DFT results

manganese hafnium sulfide Mn2HfS4 in P4122; r2SCAN meta-GGA; volume 20.8 Å³/atom
C5H6O2 in P21/c; HSE06+D3(BJ) (remark: doubtful: the cell isn't fully relaxed); volume 8.9 Å³/atom; vs experiment: volume = 9.14 Å³/atom (163 K, diffraction)
Ag5F4O in I4/m; r2SCAN meta-GGA; volume 14.2 Å³/atom
GeHf3N in Cmcm; r2SCAN meta-GGA; volume 16.1 Å³/atom
Mg2Zn3S4Te in R3m; HSE06 hybrid DFT; volume 22.8 Å³/atom
Ge3P4SiTl4 in Cm; HSE06 hybrid DFT; volume 25.5 Å³/atom
Co3CuAl2 intermetallic in P3m1, at 6 GPa; DFT (PBEsol); volume 11.3 Å³/atom
lanthanum lutetium scandium oxide La6LuScO2 in Fm-3m; HSE06 hybrid DFT; volume 27.4 Å³/atom